Computed values

crystal; symmetry; functional; energy of Mn²⁺'s emission [eV]
calcium tungstate; I4₁/a, tetragonal; a hybrid's calculation of manganese's light (HSE06 ΔSCF on r²SCAN+U's structure, scaled to measurement); 2.313
B18 Be1 Mg11 O39; P3m1, trigonal; a hybrid's calculation of manganese's light (HSE06 ΔSCF on r²SCAN+U's structure, scaled to measurement); 2.27
ordered MgSe₀.₇₅S₀.₂₅; R3m, rhombohedral; a hybrid's calculation of manganese's light (HSE06 ΔSCF on r²SCAN+U's structure, scaled to measurement); 2.22